At the PBE level, HfGe2O6 (P4_2/mnm, tetragonal) shows a crystallographic density Dx of 7.17 g/cm³ and an atomization energy per atom of 5.76 eV per atom.
At the r2SCAN+rVV10 level, AgHg2AlS4 (I-42m, tetragonal) shows a volume of 23.2 Å^3/atom.
At the r2SCAN level, LiPt2 (P6_3/mmc, hexagonal) shows a crystallographic density Dx of 13.18 g/cm³, an atomization energy per atom of 4.72 eV per atom and a N(EF) of 0.71 per eV per atom.
At the r2SCAN level, CrSiP (C2/m, monoclinic) (remark: the magnetic order is undecided) shows a largest local moment of 0.55 Bohr magnetons, a saturation magnetisation μ_0M_s of 0.14 T, an abs(P(EF)) of 26 % and a min(E_non-FM) − EFM of 1 meV per magnetic atom.
At the r2SCAN+rVV10 level, NeTl2Ca3O4 (P-3m1, trigonal) shows a formation energy from the elements of -2.18 eV per atom.
According to PBE, Th2S3-type Ti2O3 (Pnma) has a volume of 9.2 Å^3/atom. Experiment gives Ti2O3 (R-3c) a volume of 10.53 Å³/atom (diffraction).
According to PBEsol, W (+2% biaxial strain in the (111) plane) has a room-temperature resistivity of 5.8 micro-ohm cm. When unstrained W (Im-3m) is measured, the resistivity is 5.49 μΩ cm (bulk).
At the r2SCAN level, Zr2Ti (P-62m, hexagonal) shows a volume of 21.5 Å^3/atom.